Experimental results

composition & method & unit cell volume [Å³] \\
\hline
LaTe (rock-salt, Fm-3m, Z = 4) & experiment & 263.4 \\
CsSi3HO7 (P212121, 48 atoms per cell, diffraction) & experiment & 714.8 \\
CsSm2CuSe4 (Cmcm, Z = 4, 153 K, X-ray diffraction) & experiment & 892.2 \\
MnSbSe2Br (Pbam, 40 atoms per cell, diffraction) & experiment & 1036 \\
Mn5H8S3O16 (P21/m, Z = 2, 293 K, diffraction) & experiment & 695.2 \\
BaTiS3 (2H-BaNiO3 type, P63/mmc, Z = 2) & experiment & 229.6 \\
Cs2NaInCl6 (Fm-3m, Z = 4, powder X-ray diffraction) & experiment & 1170 \\
MgH2O2 (P-3m1, Z = 1, diffraction) & experiment & 40.75 \\
DySF (PbFCl type, P4/nmm, 6 atoms per cell, X-ray powder diffraction) & experiment & 97.45 \\
InN (hexagonal, P63mc, Z = 2) & experiment & 61.54 \\
PtP2 (C2 (pyrite type), Pa-3, 12 atoms per cell) & experiment & 183.3 \\
PuMn2 (MgCu2 type (C15), Fd-3m, 24 atoms per cell, Mn-rich limit) & experiment & 382.7 \\
KMnH2OF4 (C2/c, Z = 8, diffraction) & experiment & 846.1 \\
EuC6P2O11N3H10 (C2/c, 132 atoms per cell, 103 K, diffraction) & experiment & 1401 \\
HfRu (Pm-3m, Z = 1, diffraction) & experiment & 33.54 \\
CsGaCl4 (Pnma, 24 atoms per cell, diffraction) & experiment & 765.9 \\